CsGaCdBr6 in No. 149 by MACE-MPA-0 (machine-learned potential) => volume 39.9 Å³ per atom
Hf2GaN in No. 194, uniaxially strained by +0.5% along [1-100] by HISS => volume 15.3 Å³ per atom
ordered AgTe0.5S0.5 in No. 4 by DFT-r2SCAN => volume 24.5 Å³ per atom
LiTiVC14S4 in No. 1 by DFT-r2SCAN => volume 12.2 Å³ per atom
Pt4Co4Ga in No. 139 by DFT-r2SCAN => volume 13.4 Å³ per atom
C14 TiCr2 in No. 194, -2% (0001) biaxial strain by DFT-PBEsol => volume 12.7 Å³ per atom [experiment: unstrained TiCr2 (P63/mmc): volume = 14.05 Å³/atom (diffraction)]
ordered Nb0.125Ta0.875 in No. 123 by DFT-HSE06 => volume 18.1 Å³ per atom
Ca3GeBr8 in No. 166 by r2SCAN+rVV10 => volume 31.5 Å³ per atom